Simulation summary

compound	symmetry	case	lab value	theory	cell volume per atom [Å³ per atom]
YZr2Ni2	I4/mmm	-	-	r2SCAN meta-GGA	20.0
scheelite-type PbWO4	I41/a	-	volume 14.81 Å³/atom (290 K, diffraction)	BLYP	16.3
TiIrPt2	P4/mmm	-	-	r2SCAN meta-GGA	14.7
chalcopyrite AgGaTe2	-	-	volume 29.51 Å³/atom (diffraction)	Hartree-Fock+SOC	34.6
Y3Mg3Rh2Ir	P-62m	-	-	r2SCAN meta-GGA	20.6
HfGeSe4	I41/a	-	-	r2SCAN meta-GGA	22.8
Mn3Rh4Ge	I4/mmm	-	-	r2SCAN meta-GGA	13.8
beta″-MgAl3	-	-	-	MACE-MPA-0 (machine-learned potential)	17.8
Tl4Sn5S12	P-1	-	volume 25.54 Å³/atom (293 K, diffraction)	r²SCAN+rVV10	25.5
C15 YNi2	-	-	volume 15.04 Å³/atom (diffraction)	r2SCAN meta-GGA	15.1
FeCo2Ga4	I4/mmm	-1.2% biaxial strain in the (001) plane	-	PET-OMat-S (machine-learned potential)	13.3
Cr3WTi2C6	C2/m	uniaxial strain ∥ [010]: -3%	-	PET-OMat-S (machine-learned potential)	9.3
ordered Mg0.5Zn0.5Al	I4/mmm	-	-	r2SCAN meta-GGA	17.0
Y2AuGe2	P4/mbm	-	-	r2SCAN meta-GGA	21.3
Fe3Ni	Cmmm	-	-	GGA-PBEsol	10.9
ThSn2F8	C2/m	-	-	r²SCAN+rVV10	14.7
ordered Lu4FeIn0.5Ga2.5	I4/mmm	-	-	PET-OMat-S (machine-learned potential)	20.8
Zr4Mn4Si7	I4/mmm	-	-	r2SCAN meta-GGA	14.8
Ca3Pb4Se7	R3	-	-	r²SCAN+rVV10	27.8
LaAlTa2O8	Cmmm	-	-	r²SCAN+rVV10	12.3
Mn5Si3-type Zr5Si3	-	-	volume 18.71 Å³/atom (diffraction)	r2SCAN meta-GGA	19.3
Ba2Nb5O9	P4/mmm	-	volume 13.29 Å³/atom (diffraction)	r2SCAN meta-GGA	13.4
Hf5TiN5	C2/m	-	-	r2SCAN meta-GGA	12.2
Hf8C4N3	C2/m	-	-	r2SCAN meta-GGA	12.9
MgSe	I-43m	-	-	r2SCAN meta-GGA	32.9
ScAu8Ga2	P-1	-	-	r2SCAN meta-GGA	17.4
Fe3Ge	Fm-3m	-	Fe3Ge (P63/mmc): volume 12.21 Å³/atom (diffraction)	MACE-MPA-0 (machine-learned potential)	12.0
Y3Ni4Si4	Immm	-	-	r2SCAN meta-GGA	16.5
V3S5	P-1	-	-	r2SCAN meta-GGA	17.7
LaYO4	Cm	-	-	GGA-PBEsol	13.8
CuAgIn2Te4	Pm	superlattice, 2/2 stacking	-	HSE06 hybrid DFT	32.6
YInSe2	R-3m	-	-	PET-OMat-S (machine-learned potential)	28.9